Computed values

PBEsol+DMFT gives Mo3TaC2N2 [R-3m] (on the lattice of Zr3TaC2N2) an electronic heat capacity coefficient of 19.248 mJ/(mol K²).
PBEsol+DMFT predicts that CrAlZr$_{6}$O$_{2}$ [Amm2] (at 8 gigapascals) has an electronic heat capacity coefficient of 17.47 mJ/(mol K²).
DFT-r2SCAN gives La3Pt6Zn2 [Im-3m] a convex hull distance ΔE$_{hull}$ of 69 meV per atom, an energy of cohesion of 5.44 eV per atom, a Fermi-level density of states of 0.49 per eV per atom, a γ$_{band}$ of 12.6 mJ/(mol K²), a ρ$_{calc}$ of 12.54 g/cm^3 and a formation enthalpy with spin-orbit coupling of -0.974 eV per atom.
PBEsol+DMFT gives Fe$_{4}$SiGe$_{3}$ [Im$\bar{3}$m] an electronic heat capacity coefficient of 3.960 mJ/(mol K²).
DFT-r2SCAN predicts that Ti2Ge [P4/nmm] has a convex hull distance ΔE$_{hull}$ of 25 meV per atom, an energy of cohesion of 5.06 eV per atom, a Fermi-level density of states of 0.66 per eV per atom, a γ$_{band}$ of 4.65 mJ/(mol K²) and a ρ$_{calc}$ of 5.70 g/cm^3.
DFT-r2SCAN predicts that SnCu$_{2}$LaSb [P4/nmm] has a convex hull distance ΔE$_{hull}$ of 17 meV per atom, an energy of cohesion of 4.10 eV per atom, a Fermi-level density of states of 0.10 per eV per atom, a γ$_{band}$ of 1.20 mJ/(mol K²), a ρ$_{calc}$ of 7.82 g/cm^3 and a formation enthalpy with spin-orbit coupling of -0.595 eV per atom.
DFT-r2SCAN gives Rh$_{2}$CrTe$_{4}$ [C2/m] a heat capacity at constant volume (50 K) of 63.7 J/(mol K), a heat capacity at constant volume (100 K) of 126.7 J/(mol K), a heat capacity at constant volume (200 K) of 160.3 J/(mol K), a heat capacity at constant volume (298 K) of 168.0 J/(mol K), a heat capacity at constant volume (600 K) of 172.9 J/(mol K) and a heat capacity at constant volume (1000 K) of 174.3 J/(mol K).
Experiment gives TlTe (I4/mcm) a density of 8.42 g/cm³ (tetragonal) and a formation enthalpy of -45 kJ/mol (at 298 K, by electromotive force measurements). r2SCAN+rVV10 gives thallium monotelluride (TlTe) [I4/mcm] a convex hull distance ΔE$_{hull}$ of 0.0 meV per atom, an energy of cohesion of 2.70 eV per atom, a Fermi-level density of states of 0.29 per eV per atom, a γ$_{band}$ of 1.36 mJ/(mol K²), a ρ$_{calc}$ of 8.46 g/cm^3 and a formation enthalpy with spin-orbit coupling of -0.224 eV per atom.
DFT-r2SCAN gives Ir$_{12}$Mn$_{3}$V [P4/mmm] a convex hull distance ΔE$_{hull}$ of 17 meV per atom, an energy of cohesion of 6.55 eV per atom, a Fermi-level density of states of 0.83 per eV per atom, a γ$_{band}$ of 31.4 mJ/(mol K²), a ρ$_{calc}$ of 18.82 g/cm^3 and a formation enthalpy with spin-orbit coupling of -0.316 eV per atom.
r2SCAN+U predicts that MgFeGe2O6 [C2/c] has a 50 K vibrational entropy of 7 J/(mol K), a 100 K vibrational entropy of 35 J/(mol K), a 200 K vibrational entropy of 106 J/(mol K), a 298 K vibrational entropy of 171 J/(mol K), a 600 K vibrational entropy of 317 J/(mol K) and a 1000 K vibrational entropy of 437 J/(mol K).
DFT-r2SCAN predicts that amorphous Fe70Co17B8Hf5 (remark: a learned potential made the glass) has a vibrational contribution to the entropy at 300 K of 3.42 k_B per atom and a zero point energy E$_{ZP}$ of 40.9 meV per atom.
r2SCAN+rVV10 predicts that ZnAl2TeSe3 [P1] has a 50 K vibrational entropy of 31.5 J/(mol K), a 100 K vibrational entropy of 86.1 J/(mol K), a 200 K vibrational entropy of 173.6 J/(mol K), a 298 K vibrational entropy of 235.2 J/(mol K), a 600 K vibrational entropy of 351.4 J/(mol K) and a 1000 K vibrational entropy of 439.6 J/(mol K).
r2SCAN+rVV10 predicts that Pu$_{4}$KCl$_{12}$ [Im$\bar{3}$] has a convex hull distance ΔE$_{hull}$ of 97 meV per atom, an energy of cohesion of 4.25 eV per atom, a Fermi-level density of states of 0.54 per eV per atom, a γ$_{band}$ of 21.8 mJ/(mol K²), a ρ$_{calc}$ of 4.36 g/cm^3 and a formation enthalpy with spin-orbit coupling of -2.361 eV per atom.
DFT-r2SCAN gives Ag$_{3}$Pt [P$\bar{6}$m2] a convex hull distance ΔE$_{hull}$ of 14 meV per atom, an energy of cohesion of 3.60 eV per atom, a Fermi-level density of states of 0.33 per eV per atom, a γ$_{band}$ of 3.08 mJ/(mol K²), a ρ$_{calc}$ of 13 g/cm^3 and a formation enthalpy with spin-orbit coupling of -0.023 eV per atom.
DFT-r2SCAN gives Mn$_{4}$Zr$_{3}$Si$_{4}$ [Immm] a convex hull distance ΔE$_{hull}$ of 33 meV per atom, an energy of cohesion of 5.09 eV per atom, a Fermi-level density of states of 0.40 per eV per atom, a γ$_{band}$ of 10.3 mJ/(mol K²) and a ρ$_{calc}$ of 5.87 g/cm^3.
DFT-r2SCAN predicts that Cr$_{2}$V$_{6}$Ti [C2/m] has a convex hull distance ΔE$_{hull}$ of 45 meV per atom, an energy of cohesion of 4.37 eV per atom, a Fermi-level density of states of 1.23 per eV per atom, a γ$_{band}$ of 26.19 mJ/(mol K²) and a ρ$_{calc}$ of 6.34 g/cm^3.
PBEsol+DMFT predicts that CuSn3O4 [Amm2] has an electronic heat capacity coefficient of 3.360 mJ/(mol K²).
Experiment gives ZnGa2Se4 (phase not stated) a heat capacity of 166.6 J/(mol K) (300 K, smoothed values). DFT-r2SCAN gives defect stannite zinc gallium selenide (ZnGa2Se4) [I$\bar{4}$2m] a heat capacity at constant volume (50 K) of 56.7 J/(mol K), a heat capacity at constant volume (100 K) of 113.4 J/(mol K), a heat capacity at constant volume (200 K) of 154.0 J/(mol K), a heat capacity at constant volume (298 K) of 164.5 J/(mol K), a heat capacity at constant volume (600 K) of 172.2 J/(mol K) and a heat capacity at constant volume (1000 K) of 173.6 J/(mol K).
r2SCAN+U predicts that nickel orthoarsenate (Ni3(AsO4)2) [P$\bar{1}$] has a 50 K vibrational entropy of 12 J/(mol K), a 100 K vibrational entropy of 53 J/(mol K), a 200 K vibrational entropy of 151 J/(mol K), a 298 K vibrational entropy of 235 J/(mol K), a 600 K vibrational entropy of 424 J/(mol K) and a 1000 K vibrational entropy of 580 J/(mol K).
Measurements on Ca2V2O7 (P-1) find a standard entropy of 220.5 J/(mol K) (298 K). a learned potential, harmonic, on a structure that the potential relaxed and DFT didn't predicts that calcium pyrovanadate (Ca2V2O7) [C2/m] has a MLIP ratio of the top to the bottom of the first phonon gap (1 if gapless) of 1.06, a vibrational zero-point energy calculated with a machine learning force field of 71.5 meV per atom and a vibrational contribution to the entropy at T = 298 K (ML potential) of 223 J/(mol K).
PET-OMAD-S (machine-learned potential) predicts that InYSi$_{2}$O$_{7}$ [C2] has a linear CTE α$_{avg}$ (300 K) of 1.536 ppm/°C, a Grüneisen parameter at 300 K of 0.278, a C$_{p}$ at 300 K of 190.7 J/(mol K) and an entropy (298.15 K) of 188.9 J/(mol K).
r2SCAN+DMFT at 600 K with a fixed double counting gives Ti$_{5}$Mg$_{2}$C$_{3}$ [R$\bar{3}$m] a magnetic-ion contribution to the states at the poorer edge of the DMFT gap (0 if there is no gap or a wide band sets it) of 0.00 % and an electronic heat capacity coefficient by DMFT of 11.3 mJ/(mol K²).
r2SCAN+rVV10 gives BiSb$_{3}$ [Pmm2] a convex hull distance ΔE$_{hull}$ of 15 meV per atom, an energy of cohesion of 2.73 eV per atom, a Fermi-level density of states of 0.07 per eV per atom, a γ$_{band}$ of 0.64 mJ/(mol K²), a ρ$_{calc}$ of 7.48 g/cm^3 and a formation enthalpy with spin-orbit coupling of 0.024 eV per atom.
r2SCAN, harmonic, at constant volume predicts that Hf7Ti(CN2)16 [C2] has an isochoric heat capacity at 298 K from r2SCAN harmonic lattice dynamics of 896 J/(mol K).
PET-MAD, harmonic, at constant volume, on a structure that the potential relaxed and DFT didn't gives Sc$_{2}$SrSiO$_{6}$ [P2$_{1}$/c] a constant-volume heat capacity C$_{V}$ at 298 K (MLIP, harmonic approximation) of 182 J/(mol K).
DFT-r2SCAN predicts that La3Fe2In3 [C2/m] has a convex hull distance ΔE$_{hull}$ of 198 meV per atom, an energy of cohesion of 3.84 eV per atom, a Fermi-level density of states of 0.62 per eV per atom, a γ$_{band}$ of 11.76 mJ/(mol K²) and a ρ$_{calc}$ of 6.99 g/cm^3.
DFT-r2SCAN predicts that Cr$_{2}$AlAg$_{2}$S$_{6}$ [C2/m] has a heat capacity at constant volume (50 K) of 60 J/(mol K), a heat capacity at constant volume (100 K) of 130 J/(mol K), a heat capacity at constant volume (200 K) of 213 J/(mol K), a heat capacity at constant volume (298 K) of 243 J/(mol K), a heat capacity at constant volume (600 K) of 266 J/(mol K) and a heat capacity at constant volume (1000 K) of 272 J/(mol K).
DFT-r2SCAN predicts that In$_{2}$Zr$_{2}$Hf$_{3}$ [C2/m] has a convex hull distance ΔE$_{hull}$ of 37 meV per atom, an energy of cohesion of 5.26 eV per atom, a Fermi-level density of states of 0.75 per eV per atom, a γ$_{band}$ of 12.32 mJ/(mol K²), a ρ$_{calc}$ of 10.15 g/cm^3 and a formation enthalpy with spin-orbit coupling of -0.223 eV per atom.
DFT-r2SCAN predicts that LaCa$_{5}$ [P$\bar{6}$2m] has a convex hull distance ΔE$_{hull}$ of 33 meV per atom, an energy of cohesion of 2.36 eV per atom, a Fermi-level density of states of 0.80 per eV per atom, a γ$_{band}$ of 11.34 mJ/(mol K²) and a ρ$_{calc}$ of 2.21 g/cm^3.
r2SCAN+U, quasi-harmonic to first order, at constant pressure, with the electrons' part, if any gives Cu$_{3}$Ge$_{2}$Nb$_{2}$O$_{12}$ [Pn$\bar{3}$] a constant-pressure heat capacity C$_{p}$ at 300 K calculated with r2SCAN+U of 357 J/(mol K).
DFT-r2SCAN gives MgZrGa2 [P4/mmm] a convex hull distance ΔE$_{hull}$ of 8 meV per atom, an energy of cohesion of 3.75 eV per atom, a Fermi-level density of states of 0.27 per eV per atom, a γ$_{band}$ of 2.56 mJ/(mol K²) and a ρ$_{calc}$ of 5.93 g/cm^3.
PBEsol+DMFT at 600 K with a fixed double counting predicts that Mn$_{2}$VTi$_{3}$C [F$\bar{4}$3m] has a magnetic-ion contribution to the states at the poorer edge of the DMFT gap (0 if there is no gap or a wide band sets it) of 0.00 % and an electronic heat capacity coefficient by DMFT of 23.8 mJ/(mol K²).